Simulation summary

According to PET-MAD-S 1.6 (machine-learned potential), CuPt-ordered In0.5Al0.5P (R3m, rhombohedral) has an average lattice thermal conductivity at 300 K of 36.69 W m-1 K-1, a lattice thermal conductivity κ_⊥ (normal to c) at 300 K of 41.42 W m-1 K-1, a c-axis phonon thermal conductivity κ_ph at T = 300 K of 27.23 W m-1 K-1 and an isotropic average of the lattice thermal conductivity tensor at 300 K in the absence of isotopic disorder of 36.83 W m-1 K-1.
According to PET-OMat-S (machine-learned potential), wurtzite CdSe has an average lattice thermal conductivity at 300 K of 8.485 W m-1 K-1, a lattice thermal conductivity κ_⊥ (normal to c) at 300 K of 7.956 W m-1 K-1, a c-axis phonon thermal conductivity κ_ph at T = 300 K of 9.543 W m-1 K-1 and an isotropic average of the lattice thermal conductivity tensor at 300 K in the absence of isotopic disorder of 8.657 W m-1 K-1. In experiments on it, the thermal conductivity is 4.53 W/(m K) (295 K), the thermal conductivity is 6.2 W/(m K) (hexagonal, point group 6mm, single crystal, in the basal plane, 293 K) and the thermal conductivity is 6.9 W/(m K) (hexagonal, single crystal, along c).
At the PET-MAD-S 1.6 (machine-learned potential) level, CaZn2N2 (P-3m1, trigonal) shows an average lattice thermal conductivity at 300 K of 10.01 W m-1 K-1, a lattice thermal conductivity κ_⊥ (normal to c) at 300 K of 10.72 W m-1 K-1, a c-axis phonon thermal conductivity κ_ph at T = 300 K of 8.604 W m-1 K-1 and an isotropic average of the lattice thermal conductivity tensor at 300 K in the absence of isotopic disorder of 10.32 W m-1 K-1.
According to PET-MAD-S 1.6 (machine-learned potential), AlB2N2P (I-4m2, tetragonal) (uniaxial strain ∥ [100]: -2.4%) has an average lattice thermal conductivity at 300 K of 65.60 W m-1 K-1, a lattice thermal conductivity κ_⊥ (normal to c) at 300 K of 72.74 W m-1 K-1, a c-axis phonon thermal conductivity κ_ph at T = 300 K of 51.34 W m-1 K-1 and an isotropic average of the lattice thermal conductivity tensor at 300 K in the absence of isotopic disorder of 67.81 W m-1 K-1.
According to PET-OMat-S (machine-learned potential), AlBAs2 (R3m, rhombohedral) (at 5 GPa) has an average lattice thermal conductivity at 300 K of 59.33 W m-1 K-1, a lattice thermal conductivity κ_⊥ (normal to c) at 300 K of 62.37 W m-1 K-1, a c-axis phonon thermal conductivity κ_ph at T = 300 K of 53.26 W m-1 K-1 and an isotropic average of the lattice thermal conductivity tensor at 300 K in the absence of isotopic disorder of 59.85 W m-1 K-1.
At the PET-MAD-S 1.6+D3(BJ) (machine-learned potential) level, CdTe (at 2 GPa) shows an average lattice thermal conductivity at 300 K of 3.588 W m-1 K-1 and an isotropic average of the lattice thermal conductivity tensor at 300 K in the absence of isotopic disorder of 3.646 W m-1 K-1. In experiments on CdTe (F-43m) at ambient pressure, the thermal conductivity is 5.714 W/(m K) (295 K, photopyroelectric).
According to PET-OMat-S (machine-learned potential), α-LiAlO2 (R-3m) has an average lattice thermal conductivity at 300 K of 18.11 W m-1 K-1 and an isotropic average of the lattice thermal conductivity tensor at 300 K in the absence of isotopic disorder of 18.53 W m-1 K-1. When LiAlO2 (P41212) is measured, the thermal conductivity is 13.5 W/(m K) (300 K, experimental value quoted from Ortiz et al.).
At the PET-OMAD-S (machine-learned potential) level, antifluorite Na2Se (uniaxial strain ∥ [001]: -1.5%) shows an average lattice thermal conductivity at 300 K of 3.635 W m-1 K-1, a lattice thermal conductivity κ_⊥ (normal to c) at 300 K of 3.652 W m-1 K-1, a c-axis phonon thermal conductivity κ_ph at T = 300 K of 3.600 W m-1 K-1 and an isotropic average of the lattice thermal conductivity tensor at 300 K in the absence of isotopic disorder of 3.668 W m-1 K-1.
At the PET-OMat-S (machine-learned potential) level, B4PN3 (P-43m, cubic) shows an average lattice thermal conductivity at 300 K of 125.8 W m-1 K-1 and an isotropic average of the lattice thermal conductivity tensor at 300 K in the absence of isotopic disorder of 139.6 W m-1 K-1.
According to PET-OMat-S (machine-learned potential), CdAs2 (I4122, tetragonal) (-0.8% (001) biaxial strain) has an average lattice thermal conductivity at 300 K of 2.151 W m-1 K-1, a lattice thermal conductivity κ_⊥ (normal to c) at 300 K of 1.586 W m-1 K-1, a c-axis phonon thermal conductivity κ_ph at T = 300 K of 3.279 W m-1 K-1 and an isotropic average of the lattice thermal conductivity tensor at 300 K in the absence of isotopic disorder of 2.162 W m-1 K-1.